Computed values

AgAlGe in Ima2 / DFT-r2SCAN / computed band gap: 0.00 eV
AlNaSi in P4/nmm, #129 / r2SCAN+rVV10 / field gradient Vzz at Al: -0.31 10²¹ V/m² / asymmetry η of the gradient at Al: 0.00 / frequency of ²⁷Al's highest NQR line: 0.33 MHz / quadrupole coupling of ²⁷Al: 1.11 MHz
rock-salt calcium selenide in Fm-3m, #225 / PBE0@PBE / computed smallest direct gap: 4.831 eV; vs experimental value: smallest direct gap = 4.9 eV (NaCl type, single crystal, 2 K, direct gap at X point)
Nb$_{4}$O$_{5}$I$_{10}$ in C2, #5 / HSE06+D3 / formation energy: -1.25 eV per atom
magnesium zirconate in R3c, #161 / DFT-r2SCAN / computed least direct gap: 5.31 eV
calcium pentafluoroaluminate in C222$_{1}$, #20 / DFT-PBE / volume: 14.5 Å³ per atom; vs experimental value: CaAlF5 (C2/c): volume = 13.09 Å³/atom (diffraction)
BiSb$_{3}$Se$_{3}$Te$_{3}$ in R3m, #160, -0.75% biaxial strain in the (001) plane / PET-OMAD-S+D3(BJ) (machine-learned potential) / energy relative to the unstrained cell: 0.446 meV/atom / mean in-plane stress, positive in tension: -0.337 GPa
PtRhCu$_{2}$ in P4mm, #99 / DFT-r2SCAN / lowest optical phonon at the zone centre (negative if imaginary): 108.9 cm⁻¹
PtThGe in Amm2, #38 / DFT-r2SCAN / magnetic moment: 0.00 μB per atom
tetragonal lead titanate in P4mm, #99, at 5 GPa / DFT-PBEsol (remark: without LO-TO splitting) / highest zone-center phonon: 605 cm⁻¹; vs experimental value: PbTiO3 (tetragonal perovskite, P4mm) at ambient pressure: highest zone-centre phonon = 626.8 cm⁻¹ (ceramic, 300 K, unpolarised Raman)
HoNaO$_{2}$ in R-3m, #166 / optB86b-vdW / volume: 13.6 Å³ per atom
Sr2HfGeO6 in C2/m / DD-r2SCANH with spin-orbit coupling / computed band gap: 7.69 eV
Nb4O5 in I4/mmm / DFT-r2SCAN / volume: 13.3 Å³ per atom; vs experimental value: Nb4O5 (P42/nmc): volume = 11.83 Å³/atom (diffraction)
EuNi4B in P6/mmm / DFT-r2SCAN / volume: 12.5 Å³ per atom
α-germanium selenide, isolated sheet, 4 layers / DFT (LDA) / cleavage energy: 0.47 J/m²
yttrium fluorocarbonate in P-62c, #190 / PBE0 / magnetic moment: 0.00 μB per atom
FeIClF in P4$_{2}$mc, #105 / r2SCAN+rVV10 / largest atomic moment: 3.67 μB / magnetisation: 0.00 T / lead of parallel spins over the best other order: -46.3 meV per magnetic atom
ZnSe$_{9}$ in C2, #5 / r2SCAN+rVV10 / formation energy: -0.11 eV per atom
MoLiN$_{2}$H in P3m1, #156 / vdW-DF3-opt2 / density: 4.56 g/cm³ / energy above competing phases: -10 meV/atom
triclinic magnesium pyroborate / DFT-r2SCAN / formation energy: -2.85 eV per atom
YRbS$_{2}$ in R-3m, #166, +0.8% biaxial strain in the (0001) plane / DFT-PBEsol / volume: 26.7 Å³ per atom; vs experimental value: unstrained YRbS2 (R-3m): volume = 26.95 Å³/atom (302 K, diffraction)
PbHgPd$_{3}$Se$_{2}$ in R-3m, #166 / DFT-r2SCAN / spin polarisation of the current, negative for the minority spin: 0.0 % / lowest plasma frequency of any direction: 2.75 eV / highest plasma frequency of any direction: 3.17 eV / resistivity times mean free path: 26.0 10⁻¹⁶ Ω m² / resistivity times mean free path, along the best axis: 23.3 10⁻¹⁶ Ω m² / resistivity times mean free path, along the worst axis: 33.8 10⁻¹⁶ Ω m²
FeOCl in Pmmn / r2SCAN+rVV10 / density: 3.68 g/cm³ / energy above competing phases: 7 meV/atom / cohesive energy: 4.50 eV/atom; vs experimental value: density = 3.606 g/cm³ (single crystal, X-ray density)
AlIn$_{2}$As$_{2}$Sb in I-4m2, #119 / PET-MAD-S 1.6 (machine-learned potential) / lowest optical phonon at the zone centre (negative if imaginary): 46.63 cm⁻¹